rubidium germanium chloride (R-3)
functional: M05
theoretical band gap: 5.7 eV
experiment: RbGeCl3 (P21/m): optical gap = 3.9 eV (powder, UV-visible absorption edge)

ScPdSr$_{2}$O$_{6}$ (P2$_{1}$/c)
functional: HSE06
theoretical band gap: 0.4 eV

La2Co3RuAs4 (P-4m2)
functional: r2SCAN
theoretical band gap: 0.0 eV

ZnMg$_{2}$PbTe$_{4}$ (Pmm2)
functional: HSE06
theoretical band gap: 1.6 eV